DFT results

| Formula | Symmetry | System | measured | Functional | V/N [Å³ per atom] |
|---|---|---|---|---|---|
| CdCu$_{7}$ | Fm$\bar{3}$m, no. 225 | at 20 GPa | - | GFN1-xTB (tight binding) | 12.1 |
| Cd$_{5}$ZnS$_{4}$Te$_{2}$ | P1, no. 1 | - | - | PET-MAD-S 1.6 (machine-learned potential) | 27.2 |
| PbTl$_{2}$I$_{2}$Cl$_{2}$ | I4/mmm, no. 139 | - | - | r²SCAN+rVV10 | 38.2 |
| Al$_{3}$Ir$_{2}$Ca$_{2}$ | C2/m, no. 12 | - | - | DFT (r2SCAN) | 19.9 |
| Mg$_{2}$SrB$_{30}$C$_{6}$N$_{24}$ | P$\bar{3}$, no. 147 | - | - | DFT (r2SCAN) | 9.6 |
| C$_{12}$H$_{4}$I$_{4}$O$_{2}$S$_{4}$ | P$\bar{1}$, no. 2 | at 4.5 GPa | C12H4I4O2S4 (P-1) at ambient pressure: volume 17.76 Å³/atom (300 K, diffraction) | r²SCAN+D4 | 14.1 |
| ordered Hg$_{0.25}$Zn$_{0.75}$Te | Pmn2$_{1}$, no. 31 | - | - | DFT (r2SCAN) | 30.1 |
| CaMg$_{2}$I$_{6}$ | C2/m, no. 12 | - | - | r²SCAN+D4 | 37.2 |
| NiTiSi$_{4}$ | P4/mmm, no. 123 | ε$_{biax}$ = -0.8% in the (100) plane | - | SevenNet-0 (machine-learned potential) | 15.1 |
| BePt$_{3}$Pd$_{3}$Te$_{2}$ | P$\bar{6}$2m, no. 189 | - | - | DFT (r2SCAN) | 16.6 |
| BeCu$_{2}$SiS$_{4}$ | I$\bar{4}$, no. 82 | - | - | hybrid DFT (HSE06) | 16.8 |
| CuLaCaSe$_{3}$ | P2$_{1}$/m, no. 11 | - | - | DFT-PBEsol | 25.1 |
| HgAg$_{2}$O$_{2}$ | P4$_{3}$2$_{1}$2, no. 96 | - | volume 16.05 Å³/atom (diffraction) | DFT (r2SCAN) | 16.2 |
| SnAg$_{2}$Rb$_{2}$Se$_{4}$ | C222, no. 21 | - | - | hybrid DFT (HSE06) | 32.7 |
| La2RhPt3Ga4 | P-4m2 | - | - | DFT (r2SCAN) | 19.3 |
| V$_{4}$C$_{3}$ | Cmmm, no. 65 | - | - | revTPSS | 9.8 |